DFT results

Compound & Space group & measured & Functional & Result \\
\hline
trigonal Ba3 Ce1 Fe2 O8 & P-3m1 & - & HSE06 & sizes of the largest moments within atomic spheres (Fe) 3.67 μB; sizes of the largest moments within atomic spheres (O) 0.25 μB \\
orthorhombic F6 Mo1 Pb1 Rb1 & Imma & - & HSE06 & sizes of the largest moments within atomic spheres (Mo) 1.71 μB \\
monoclinic B5 Gd1 Ni1 O10 & P2$_{1}$/c & - & HSE06 & sizes of the largest moments within atomic spheres (Gd) 6.87 μB; sizes of the largest moments within atomic spheres (Ni) 1.74 μB \\
cubic Co4 Cu1 Ni1 S8 & F-43m & - & HSE06 & sizes of the largest moments within atomic spheres (Ni) 1.38 μB \\
triclinic C$_{20}$H$_{14}$Co & P-1 & - & HSE06 & sizes of the largest moments within atomic spheres (Co) 0.87 μB \\
orthorhombic Cl8 Cr1 Rb5 & Cmmm & - & HSE06 & sizes of the largest moments within atomic spheres (Cr) 2.79 μB \\
tetragonal Cr1 Cu2 O8 Sr2 Y1 & P4/mmm & - & HSE06 & sizes of the largest moments within atomic spheres (Cr) 0.96 μB; sizes of the largest moments within atomic spheres (Cu) 0.68 μB; sizes of the largest moments within atomic spheres (O) 0.11 μB \\
rhombohedral Br9 Cs3 Hg1 Mn2 & R3m & - & HSE06 & sizes of the largest moments within atomic spheres (Mn) 4.55 μB \\
Ra4CaMn2MoO12 & R3m & - & HSE06 & sizes of the largest moments within atomic spheres (Mn) 2.58 μB \\
LaRhPtP2 & P4/nmm & - & HSE06 & sizes of the largest moments within atomic spheres (Rh) 0.47 μB \\
tetragonal Cl12 Cs4 Fe1 Sb1 & P4/mmm & - & HSE06 & sizes of the largest moments within atomic spheres (Fe) 4.13 μB \\
trigonal Ac1 Ir1 O6 Pd1 & P-31c & - & HSE06 & sizes of the largest moments within atomic spheres (Ir) 0.89 μB; sizes of the largest moments within atomic spheres (O) 0.11 μB \\
tetragonal Ag1 F11 Pt2 & I4/mcm & - & HSE06 & sizes of the largest moments within atomic spheres (Pt) 0.40 μB \\
hexagonal Co1 O3 Ra1 & P6$_{3}$/mmc & - & HSE06 & sizes of the largest moments within atomic spheres (Co) 1.00 μB \\
6H-cesium manganese fluoride & - & CsMnF3 (Pm-3m): ordered moment = 4.77 μB (for Mn, 10 K, neutron powder diffraction) & HSE06 & sizes of the largest moments within atomic spheres (Mn) 4.30 μB \\
rhombohedral Ce1 Ga2 I6 In1 & R3 & - & HSE06 & sizes of the largest moments within atomic spheres (Ce) 1.01 μB \\